compound, space group, experiment, method, calculated energy band gap [eV]
ordered PbTe0.5Se0.5, "R-3m, #166", "PbTe0.5Se0.5 (alloy, Fm-3m): band gap 0.3 eV (300 K, optical gap)", HSE06, 0.9